DFT results

Zr6Cu7Zn16 (space group Fm-3m)
functional: DFT (r2SCAN)
V/N: 14.9 A^3/atom

Hg3HfTe2Br6 (space group P-3m1)
functional: r2SCAN+rVV10
V/N: 33.3 A^3/atom

MnCoP6 (space group C2/m)
functional: DFT (r2SCAN)
V/N: 15.0 A^3/atom

RuIrNi4Al2C (space group P4/mmm), 2 + 2 superlattice
functional: DFT (r2SCAN)
V/N: 11.6 A^3/atom

TbEr3Br6 (space group P2/m)
functional: r2SCAN+rVV10
V/N: 28.9 A^3/atom

Mo0.75Zr0.25S2 (space group R3m), random alloy
functional: r2SCAN+rVV10
V/N: 18.9 A^3/atom

Mo3Co2NiSi3 (space group P3m1), +2% uniaxial strain along [1-100]
functional: DFT (PBEsol)
V/N: 14.0 A^3/atom

Ca5Cd (space group C2/m)
functional: PET-OMat-S (machine-learned potential)
V/N: 37.8 A^3/atom

Cd4SnSe5 (space group I4/mmm), -2% uniaxial strain along [110]
functional: DFT (LDA)
V/N: 22.4 A^3/atom

YSc3Mg2 (space group P4/mmm)
functional: DFT (r2SCAN)
V/N: 25.3 A^3/atom

Mg2SSe (space group P-4m2), +1.5% biaxial strain in the (100) plane
functional: DFT (PBEsol)
V/N: 24.7 A^3/atom

PdB (space group Pnma)
functional: DFT (r2SCAN)
V/N: 10.7 A^3/atom

Ca2SnO4 (space group Pbam), at 6 GPa
functional: rigid-ion Morse (force field)
V/N: 12.6 A^3/atom
expt.: Ca2SnO4 (Pbam) at ambient pressure: volume 13.02 Å³/atom (diffraction)

Na2In2SiS6 (space group Cc)
functional: r2SCAN0
V/N: 25.0 A^3/atom
expt.: volume 24.43 Å³/atom (293 K, diffraction)

PtTa2S4Se2 (space group C2/m)
functional: r2SCAN+D3(BJ)
V/N: 20.2 A^3/atom

CuMnAm2O6 (space group P21/c)
functional: r2SCAN+U
V/N: 11.6 A^3/atom